Simulation summary

Al2BaO5Pd in I212121, #24; r2SCAN meta-GGA; net magnetic moment μ 0.00 Bohr magnetons per atom
beryllium telluride in P42/mnm, #136; r²SCAN+rVV10; atomic volume 23.6 Å³ per atom
Al2Ba3MoO8 in P-3m1, #164; r²SCAN+U shifted to the HSE06 gap; refractive index perpendicular to the c axis at 589 nm 1.95; refractive index n in the crystallographic c direction at λ = 589 nm 2.09
strontium selenate in Cmcm, #63; r2SCAN meta-GGA; stiffness coefficient c11 107 GPa; stiffness coefficient c12 22.4 GPa; stiffness coefficient c13 10.8 GPa; stiffness coefficient c22 121 GPa; stiffness coefficient c23 24.0 GPa; stiffness coefficient c33 126 GPa
zinc-blende GaAs in F-43m, As on Ga's site next to Mg on Ga's site; r2SCAN meta-GGA; binding energy of the complex (energy released on pairing) for As_Ga^2+ + Mg_Ga^- -> (As_Ga-Mg_Ga)^+ 0.54 eV; binding energy of the complex (energy released on pairing) for As_Ga^+ + Mg_Ga^- -> (As_Ga-Mg_Ga)^0 0.30 eV; binding energy of the complex (energy released on pairing) for As_Ga^0 + Mg_Ga^- -> (As_Ga-Mg_Ga)^- 0.06 eV
KPt2Se3 in R-3m; r²SCAN+rVV10; net magnetic moment μ 0.00 Bohr magnetons per atom
Co3F4O2 in P21/c, #14, start: r²SCAN; G0W0@r²SCAN; exchange splitting of the conduction band minimum from G0W0 on top of r2SCAN 0.00 eV; quasiparticle spin splitting of the VB edge in r²SCAN-based G_0W_0 0.00 eV
Li5Na3S4 in Pm, #6; HSE06 hybrid DFT; calculated energy gap 3.87 eV
Ag2Cr2USe6 in C2/m; r2SCAN meta-GGA; magnetization 0.37 T; spin polarisation at the Fermi level 100 %
FrBaSbS4 in P21/m; r²SCAN+rVV10; formation energy per atom -1.25 eV atom⁻¹
CuRh2Ti in P4/mmm, #123; r2SCAN meta-GGA; interband contribution to ε2 at 3 eV 23; interband contribution to ε2 at 5 eV 7.6
AsS2SbSc4 in R-3m, #166, 1 + 1 superlattice; DFT (PBEsol); elastic tensor component C33 150.3 GPa; elastic tensor component C44 77.94 GPa; Hill-averaged Poisson ratio 0.245; speed of sound (longitudinal, polycrystalline) 5.990 km/s; shear sound speed (polycrystalline) 3.480 km/s; θD from elastic constants 427.7 K
FeCoSi2 in Cm; r2SCAN meta-GGA; Co–Si nearest-neighbor distance 2.31 Å; Fe–Si nearest-neighbor distance 2.32 Å
CoPtZn2 in Fm-3m, #225; r2SCAN meta-GGA; DOS(EF) 0.27 per eV per atom
MoSnW in I4/mmm, #139; SevenNet-0 (machine-learned potential) (remark: doubtful: it relaxed to a cell whose proportions differ from the given one's by over 8%; without LO-TO splitting); ω_max(Γ) 176 cm-1
Ga4MnRu3 in P4/mmm, #123; AM05; average DOS within approximately ±0.2 eV of the Fermi level 0.714 states/eV per atom; near-EF spin polarization -5.13 %; max. atomic spin moment ms 2.476 μB
Mn5Si(110) surface in Cmmm, #65, half a plane of Mn termination above Mn, Mn and Si; r2SCAN meta-GGA; surface energy averaged over both terminations 1.92 J/m²; average isotropic surface stress (positive = tensile) 0.8 N/m
AgF6RbRh in P312, #149; HSE06 hybrid DFT; largest sphere-integrated Rh moment magnitude 0.63 μB
La2SiZn5 in Cmcm, #63; r2SCAN meta-GGA; calculated energy gap 0.00 eV
AlBa2H7 in C2/c, #15; r2SCAN meta-GGA; principal component of the electric field gradient at the aluminum site 0.62 ×10²¹ V/m²; aluminum electric field gradient (EFG) asymmetry parameter 0.31; modulus of the aluminum nuclear quadrupole coupling e²Qq/h 2.19 MHz; highest nuclear quadrupole resonance frequency of aluminum 0.646 MHz
silver aluminate in P42/mcm, #132; r2SCAN meta-GGA; atomic volume 14.3 Å³ per atom; vs experiment: AgAlO2 (P63/mmc): volume = 11.09 Å³/atom (diffraction)
In3La10Sb3 in P-62m, #189; r2SCAN meta-GGA; atomic volume 34.2 Å³ per atom
Mo3Si2V3(10-10) surface in R32, #155, 9.7 Å film; r2SCAN meta-GGA; mean nearest-neighbour distance 2.423 Å; geometric slab thickness excluding atomic radii 8.347 Å; minimum nearest-neighbour distance 2.299 Å
Cu3SnF8 in C222; r2SCAN meta-GGA (remark: has imaginary modes; without LO-TO splitting); ω_max(Γ) 563 cm-1